First-principles data

r2SCAN+D3 predicts that orthorhombic perovskite NdScO3 has a V/N of 12.9 Å³ per atom. In experiments on it, the volume is 12.91 Å³/atom (diffraction).